Simulation summary

compound & symmetry & theory & estimated Stokes shift of Ce³⁺ [eV] & estimated width of each of Ce³⁺'s two emission bands at 300 K [meV] \\
\hline
monoclinic LiSr₂Mg₂ScN₄ & #11 & an estimate of Ce³⁺'s light (r²SCAN+U ΔSCF and a learned potential's force constants) & 0.22 & 192 \\
tetragonal ordered Ba₀.₅Ca₀.₅MgPF & #129 & an estimate of Ce³⁺'s light (r²SCAN+U ΔSCF and a learned potential's force constants) & 0.28 & 209 \\
orthorhombic CsBaI₃ & #62 & an estimate of Ce³⁺'s light (PBEsol ΔSCF and a learned potential's force constants) & 0.22 & 178 \\
monoclinic Li₄Ca₃Si₂N₆ & #12 & an estimate of Ce³⁺'s light (r²SCAN+U ΔSCF and a learned potential's force constants) & 0.21 & 200 \\
K2NiF4-type Ca₂SiO₄ & - & an estimate of Ce³⁺'s light (PBEsol ΔSCF and a learned potential's force constants) & 0.45 & 280 \\
monoclinic CaMgW₂O₈ & #12 & an estimate of Ce³⁺'s light (r²SCAN+U ΔSCF and a learned potential's force constants) & 0.54 & 299 \\
cubic GdAlO₃ & #206 & an estimate of Ce³⁺'s light (PBEsol ΔSCF and a learned potential's force constants) & 0.27 & 221 \\